Experimental results

[measured] Dy2O3 (Ia-3, 80 atoms per cell, X-ray powder diffraction): volume of the conventional unit cell = 1213 Å³, or 15.16 Å³ per atom
[measured] LiIn (NaTl type, Fd-3m, Z = 8, 300 K, neutron diffraction): volume of the conventional unit cell = 313.1 Å³, or 19.57 Å³ per atom
[measured] CuP2H12N2O8F2 (C2/m, 54 atoms per cell, 293 K, diffraction): volume of the conventional unit cell = 482.2 Å³, or 8.93 Å³ per atom
[measured] PrNiBi (F-43m, Z = 4, polycrystal, powder X-ray diffraction): volume of the conventional unit cell = 275.6 Å³, or 22.97 Å³ per atom
[measured] DyS (NaCl type, Fm-3m, 8 atoms per cell, 298 K): volume of the conventional unit cell = 165.4 Å³, or 20.67 Å³ per atom
[measured] RbSmS2 (R-3m, hexagonal axes, 12 atoms per cell): volume of the conventional unit cell = 340.1 Å³, or 28.34 Å³ per atom
[measured] Ta6S (C2/c, Z = 8, diffraction): volume of the conventional unit cell = 976.6 Å³, or 17.44 Å³ per atom
[measured] Bi2Te3 (tellurobismuthite, R-3m, hexagonal axes, Z = 3, natural mineral, trace Se, X-ray powder diffraction): volume of the conventional unit cell = 508.4 Å³, or 33.89 Å³ per atom
[measured] SnP2H16C6Cl2 (P-1, 54 atoms per cell, 100 K, diffraction): volume of the conventional unit cell = 596.5 Å³, or 11.05 Å³ per atom
[measured] VC (B1, Fm-3m, Z = 4): volume of the conventional unit cell = 72.67 Å³, or 9.08 Å³ per atom
[measured] Zn2SiO4 (willemite, R-3, hexagonal axes, Z = 18): volume of the conventional unit cell = 1578 Å³, or 12.52 Å³ per atom
[measured] LaPdP (Ni2In type, P63/mmc, 6 atoms per cell): volume of the conventional unit cell = 124.8 Å³, or 20.80 Å³ per atom